Computed values

| formula | space group | case | experiment | functional | remark | result |
|---|---|---|---|---|---|---|
| RbBeSnCl5 | C2/c | - | - | r²SCAN+rVV10 | - | electron density of states mass 1.6 m_e; effective density of conduction states at 300 K 5.1e+19 per cm³; distance to the next conduction band 0.16 eV; hole mass 1.2 m_e; hole density of states mass 1.4 m_e; effective density of valence states at 300 K 4e+19 per cm³ |
| InNbF6 | Fm-3m | - | - | AM05 | - | lowest optical phonon at the zone centre (negative if imaginary) -25.19 cm⁻¹ |
| MgAl4O7 | C2/c | - | MgAl4O7 (spinel, Fd-3m): density 3.63 g/cm³ (synthetic, alumina-rich) | DFT-r2SCAN | - | density 3.00 g/cm³; energy above competing phases 54 meV/atom; cohesive energy 6.22 eV/atom |
| CoGa2 | P4/mmm | (110) in-plane biaxial strain of +1% | - | DFT-HSE06 | - | density of states within about 0.2 eV of the Fermi level 0.404 states/eV per atom; mean Fermi velocity 7.078 10⁵ m/s |
| Y3Mg3Au2Ga | P-62m | - | - | DFT-r2SCAN | - | density 6.53 g/cm³ |
| SrSn3O4 | P-62c | - | - | DFT-HSE06 | - | volume 18.2 Å³/atom |
| Sr3CeTi4O12 | Pm | - | - | r²SCAN+U | - | states at the Fermi level per eV per atom of its element (Sr 4d) 0.016; states at the Fermi level per eV per atom of its element (Ce 5d) 0.029; states at the Fermi level per eV per atom of its element (Ce 4f) 0.028; states at the Fermi level per eV per atom of its element (Ti 3d) 0.67; states at the Fermi level per eV per atom of its element (O 2p) 0.017 |
| BaSrHf2O6 | I-42m | hole carriers | - | r²SCAN+SOC | - | highest power factor over relaxation time (300 K) 33 ×10¹⁰ W/(m K² s); highest power factor over relaxation time (600 K) 58 ×10¹⁰ W/(m K² s); highest power factor over relaxation time (900 K) 69 ×10¹⁰ W/(m K² s) |
| Sr5Pt4 | Pnma | - | - | DFT-r2SCAN | - | states at the Fermi level per eV per atom of its element (Sr 4d) 0.22; states at the Fermi level per eV per atom of its element (Pt 5d) 0.064 |
| Na3SbSe3 | P213 | - | - | r²SCAN+rVV10 | - | elastic constant (C11) 40.9 GPa; elastic constant (C12) 15.0 GPa; elastic constant (C44) 13.2 GPa |
| scheelite-type calcium molybdate | - | +3% (110) biaxial strain, out-of-plane dimension fixed | unstrained CaMoO4 (I41/a): band gap 4.76 eV (single crystal, optical absorption edge) | DFT (LDA) | - | calculated band gap 3.23 eV |
| ScMn3Ge2 | P63/mmc | - | - | DFT-r2SCAN | - | wavelength (dip in reflectance) 410 nm; reflectance (dip in reflectance) 39 % |
| La2Pd5Ga4 | Fmmm | - | - | DFT-r2SCAN | - | states at the Fermi level 0.59 per eV per atom |
| Y3Mg2AgAu2In | Amm2 | - | - | DFT-r2SCAN | - | absorption of a small sphere in water (400 to 700 nm) 21 μm²/μm³; absorption of a small sphere in water (700 to 1350 nm) 5.4 μm²/μm³ |
| HfZn2Al | P4/mmm | (111) surface plane, slab: large | - | RPBE | - | adsorption energy of H by RPBE -0.44 eV |
| Cu2GaBS4 | I-4 | nitrogen replacing sulfur (NS) | - | DD-RSH-CAM | further charges may be stable | transition level above valence band (0/-1) 1.14 eV; transition level below conduction band (0/-1) 2.40 eV |
| YPtGe2 | Immm | - | - | r²SCAN+SOC | The undoped crystal's own electrons and holes change the coefficient by 10 μV/K or more up to 10²¹ per cm³ at 300 K, up to 10²¹ at 600 K and up to 10²¹ at 900 K, and the second set's often at heavier doping and lower temperature too. Those values hang on the overlap, and on giving electrons and holes the same relaxation time. HSE06 gives these bands no gap | undoped carriers of each sign (300 K) 3.2e+21 per cm³; undoped carriers of each sign (600 K) 3.2e+21 per cm³; undoped carriers of each sign (900 K) 3.3e+21 per cm³ |
| InZrI6 | C2 | - | - | r²SCAN+rVV10 | - | energy above hull 27 meV/atom; cohesive energy 3.03 eV/atom; density 5.00 g/cm³; formation energy with spin-orbit coupling -0.847 eV/atom |
| TlLaO | P4/nmm | - | - | DFT-r2SCAN | - | states at the Fermi level per eV per atom of its element (Tl 6s) 0.047; states at the Fermi level per eV per atom of its element (Tl 6p) 0.75; states at the Fermi level per eV per atom of its element (La 5d) 0.26; states at the Fermi level per eV per atom of its element (La 4f) 0.068; states at the Fermi level per eV per atom of its element (O 2p) 0.052 |
| tetragonal HfSiS (001) deposited on hexagonal LiNbO2 (0001) | - | - | - | r²SCAN+rVV10 | this method failed a lab check: work of separation | work of separation 0.781 J/m² |
| Pd2AgGa | P4/mmm | (110) surface plane, thickness t = 8.2 Å | - | DFT-HSE06 | - | calculated band gap 0.00 eV |
| CaIr3Si7 | R-3c | (10-11) surface, ending in Si over Si and IrSi | - | DFT-r2SCAN | - | work function 4.56 eV |
| ditungsten boride | I4/mcm | +4.5% strain applied along the [100] axis | - | r²SCAN+SOC | - | density of states within about 0.2 eV of the Fermi level 0.501 states/eV per atom; energy relative to the unstrained cell 30.73 meV/atom; uniaxial stress, positive in tension 17.38 GPa |
| Mg6RhIn2 | P-62m | - | - | DFT-HSE06 | - | density of states within about 0.2 eV of the Fermi level 0.278 states/eV per atom |